{"formula": "YNi₂Sn₂", "sg": "P4/nmm", "xc": "DFT (r2SCAN)", "average volume per atom [Å³/atom]": 19.1}
{"formula": "LaLu₂Ga₂", "sg": "Fmmm", "xc": "DFT (PBEsol)", "average DOS within approximately ±0.4 eV of the Fermi level [states/eV per atom]": 0.842}
{"formula": "La₃CuSiS₇", "sg": "P6₃", "case": "p-type carriers", "xc": "r2SCAN with spin–orbit coupling", "Seebeck coefficient S at T = 600 K and doping concentration 1e+18 cm⁻³ [μV/K]": 737, "Seebeck coefficient S at T = 600 K and doping concentration 1e+19 cm⁻³ [μV/K]": 538, "Seebeck coefficient S at T = 600 K and doping concentration 1e+20 cm⁻³ [μV/K]": 341, "Seebeck coefficient S at T = 600 K and doping concentration 1e+21 cm⁻³ [μV/K]": 151}
{"formula": "TaFePt₂", "sg": "P4/mmm", "xc": "DFT (r2SCAN)", "interband contribution to ε2 at 0.5 eV": 34, "interband contribution to ε2 at 0.75 eV": 42, "interband contribution to ε2 at 1 eV": 39, "interband contribution to ε2 at 1.25 eV": 40, "interband contribution to ε2 at 1.5 eV": 47, "interband contribution to ε2 at 2 eV": 27}
{"formula": "Y₃PS₂", "sg": "P3̄m1", "xc": "PET-OMat-S (machine-learned potential)", "elastic stiffness c44 [GPa]": 70.57, "VRH Poisson's ratio": 0.270, "vL (polycrystal) [km s⁻¹]": 5.724, "speed of sound (shear waves, polycrystal) [km s⁻¹]": 3.213, "θD^el [K]": 381.8}
{"formula": "MnPtSb(100) surface", "sg": "F4̄3m", "xc": "DFT (r2SCAN)", "γ_surf [J m-2]": 1.24}
{"formula": "Ti4Ir5Ga", "sg": "P4/mmm", "xc": "DFT (r2SCAN)", "calculated VBM–CBM gap [eV]": 0.00}
{"formula": "ZnC₆H₂O₄N₂·2H₂O", "sg": "P1̄", "case": "point defect S_O, 2i, frac. coords. 0.34 0.63 0.32, atomic μ fixed by the host's decomposition phases", "xc": "r2SCAN+rVV10 with HSE06 band edges", "ΔHf (EF = E_VBM + Eg/2) [eV]": 1.14}
{"formula": "LaAsSe", "sg": "I4/mmm", "xc": "r2SCAN+rVV10", "unscreened plasma energy of the conduction electrons [eV]": 4.90, "smallest eigenvalue of the unscreened plasma frequency tensor [eV]": 0.67, "lowest-energy plasmon [eV]": 2.29, "width of the transparency window above the plasmon [eV]": 0.00, "αs (opaque sample) [%]": 50}
{"formula": "Rb₂K(CO₃)₂", "sg": "C2/m", "xc": "hybrid DFT (HSE06)", "max. abs. magnetic moment per O atom (within atomic spheres) [Bohr magnetons]": 0.12}
{"formula": "Na₂Cu₃Se₃(041) surface", "sg": "Cmcm", "xc": "r2SCAN+rVV10", "remark": "perhaps lowered by a distortion", "γ_surf [J m-2]": 0.29}
{"formula": "Sc₂IrAl₈", "sg": "P4/mmm", "case": "193Ir Mössbauer effect", "xc": "DFT (r2SCAN)", "Ir isomer shift δ (vs. Ir metal) [mm/s]": 0.85}
{"formula": "VCr₄Ir₅", "sg": "P4/mmm", "xc": "r2SCAN with spin–orbit coupling", "orbital moment μL of V for spins parallel to the a axis [Bohr magnetons]": -0.007}
{"formula": "SrAg2RuCl8", "sg": "P-1", "xc": "r2SCAN+rVV10", "average volume per atom [Å³/atom]": 23.9}
{"formula": "Na₄PuMo₄O₁₆", "sg": "I4₁/a", "xc": "DFT (r2SCAN)", "electron density-of-states effective mass [m_e]": 24, "effective density of states in the conduction band at room temperature [cm^-3]": 2.9e+21, "energy distance to the next-lowest conduction band with the same spin orientation [eV]": 0.04, "density of states effective mass of holes [m_e]": 20, "300 K effective density of valence-band states NV [cm^-3]": 2.2e+21, "energy separation to the next valence band of the same spin [eV]": 0.05}
{"formula": "SrPb₂Bi", "sg": "P4/mmm", "case": "+1.6% biaxial strain parallel to (110), zero out-of-plane strain", "xc": "DFT (PBEsol)", "remark": "doubtful", "average DOS within approximately ±0.2 eV of the Fermi level [states/eV per atom]": 0.570}
{"formula": "MgCuP(110) surface", "sg": "F4̄3m", "case": "8.2 Å thin film", "xc": "hybrid DFT (HSE06)", "E_vac − E_CBM [eV]": 2.88}
{"formula": "Cu₄AlSi", "sg": "Cmcm", "xc": "DFT (r2SCAN)", "nearest-neighbour Cu–Cu distance [angstrom]": 2.46, "minimum copper–aluminum bond distance d_min [angstrom]": 2.47, "minimum copper–silicon bond distance d_min [angstrom]": 2.48}
{"formula": "Li₁₅PdTe₈", "sg": "P4₂/mcm", "case": "double counting: fixed, bands: r2scan, kelvin: 600", "xc": "r2SCAN+DMFT at 600 K with a fixed double counting", "share of the density of states projected onto magnetic ions at the poorer gap edge in dynamical mean-field theory (0 if there is no gap or a wide band sets it) [%]": 0.00}
{"formula": "Y2ScCu4Ge4", "sg": "Immm", "xc": "DFT (r2SCAN)", "unscreened plasma energy of the conduction electrons [eV]": 3.19, "smallest eigenvalue of the unscreened plasma frequency tensor [eV]": 2.43, "lowest-energy plasmon [eV]": 15.73, "αs (opaque sample) [%]": 50, "T_vis of a 10 nm film [%]": 26, "spectral width of the indefinite-permittivity range [eV]": 0.00}
{"formula": "KHoZnSe₃", "sg": "Cmcm", "xc": "r2SCAN+rVV10", "remark": "4f levels left out", "distance to the convex hull [meV/atom]": 16, "ρ_calc [g/cm^3]": 5.30}
{"formula": "Rb₃Tl₃As₂", "sg": "Cmcm", "xc": "r2SCAN+rVV10", "mean atoms-in-molecules (AIM) charge on Rb [e]": 0.72, "mean atoms-in-molecules (AIM) charge on Tl [e]": -0.04, "mean atoms-in-molecules (AIM) charge on As [e]": -1.02}
{"formula": "Pb3Ge2SSe4", "sg": "R3m", "case": "on the lattice of Pb3Sn2SSe4", "xc": "DFT (PBEsol)", "electron effective mass m* [m_e]": 0.21}
{"formula": "EuGa4", "sg": "I4/mmm", "xc": "DFT (r2SCAN)", "average volume per atom [Å³/atom]": 20.2, "observed": "volume = 20.94 Å³/atom (diffraction)"}
{"formula": "Pu₂Rh₂In", "sg": "P4/mbm", "case": "+0.8% [100] uniaxial strain", "xc": "hybrid DFT (HSE06)", "calculated VBM–CBM gap [eV]": 0.00}
{"formula": "InGa3P3Sb", "sg": "P3m1", "case": "-0.8% biaxial strain in the (11-20) plane", "xc": "hybrid DFT (HSE06)", "calculated VBM–CBM gap [eV]": 0.30}
{"formula": "RhPt₂Sn₄", "sg": "R3̄m", "xc": "DFT (PBEsol)", "average volume per atom [Å³/atom]": 20.6}
{"formula": "ZnPt₃O₈", "sg": "R3̄m", "xc": "hybrid DFT (HSE06)", "calculated single-spin-channel band gap [eV]": 3.60}
{"formula": "NaCu₂PSe₄", "sg": "I4̄2m", "xc": "DFT (r2SCAN)", "incompressibility [GPa]": 52}
{"formula": "Nb₂Mo₂O₁₁", "sg": "R3̄m", "xc": "HSE06+D3", "calculated VBM–CBM gap [eV]": 3.62}
{"formula": "YBiTe₃", "sg": "R3m", "xc": "r2SCAN+rVV10", "mean atoms-in-molecules (AIM) charge on Y [e]": 1.83, "mean atoms-in-molecules (AIM) charge on Bi [e]": 0.78, "mean atoms-in-molecules (AIM) charge on Te [e]": -0.87}
{"formula": "TlMnInCl₄", "sg": "P2₁/m", "xc": "r2SCAN+U+rVV10", "Tl 6s orbital occupancy per atom": 1.9, "thallium 6s band centre (filled states only, valence band top at zero) [eV]": -3.75, "Tl 6p orbital occupancy per atom": 0.8, "Mn 3d orbital occupancy per atom": 5.2, "manganese 3d band centre (filled states only, valence band top at zero) [eV]": -2.99, "In 5s orbital occupancy per atom": 1.9}